At the r2SCAN level, Al2CTe in I-42d (remark: without LO-TO splitting) shows a highest phonon wavenumber at q = 0 (without LO–TO splitting) of 714 1/cm.

At the r2SCAN level, Ti3WN4 in Pm-3m (remark: has imaginary modes; without LO-TO splitting) shows a highest phonon wavenumber at q = 0 (without LO–TO splitting) of 533 1/cm.

At the PET-OMat-S (machine-learned potential) level, MgCo6GaC2 in Fm-3m (remark: without LO-TO splitting) shows a highest phonon wavenumber at q = 0 (without LO–TO splitting) of 738 1/cm.

At the EAM (force field) level, Mo4Cu3 in Fmmm (remark: doubtful: it relaxed to a cell whose proportions differ from the given one's by over 8%; without LO-TO splitting) shows a highest phonon wavenumber at q = 0 (without LO–TO splitting) of 260 1/cm.

According to r2SCAN, SnGe2O6 in C2/c (remark: without LO-TO splitting) has a highest phonon wavenumber at q = 0 (without LO–TO splitting) of 983 1/cm.

According to HSE06, Be4MgSe4Te in Imm2 (remark: without LO-TO splitting) has a highest phonon wavenumber at q = 0 (without LO–TO splitting) of 573 1/cm.

According to r2SCAN+U, SrCo6O11 in P6_3/mmc (remark: without LO-TO splitting) has a highest phonon wavenumber at q = 0 (without LO–TO splitting) of 784 1/cm.

According to PET-OMAD-S (machine-learned potential), In2Al2PBi3 in P-4m2 (remark: without LO-TO splitting) has a highest phonon wavenumber at q = 0 (without LO–TO splitting) of 303 1/cm.

According to r2SCAN, Zn2CdSe2Te in Cmc21 (remark: without LO-TO splitting) has a highest phonon wavenumber at q = 0 (without LO–TO splitting) of 211 1/cm.

According to HSE06, Lu2OSeF2 in R-3m (remark: without LO-TO splitting) has a highest phonon wavenumber at q = 0 (without LO–TO splitting) of 547 1/cm.

At the PBEsol level, CsMg4SbBi2 in P4/mmm (remark: without LO-TO splitting) shows a highest phonon wavenumber at q = 0 (without LO–TO splitting) of 263 1/cm.

At the r2SCAN+rVV10 level, WSSe in C2/m (remark: without LO-TO splitting) shows a highest phonon wavenumber at q = 0 (without LO–TO splitting) of 370 1/cm. Experimentally, WSSe (P3m1) has a highest zone-centre phonon of 422 cm⁻¹ (film, 1 layer, 10 K, Raman).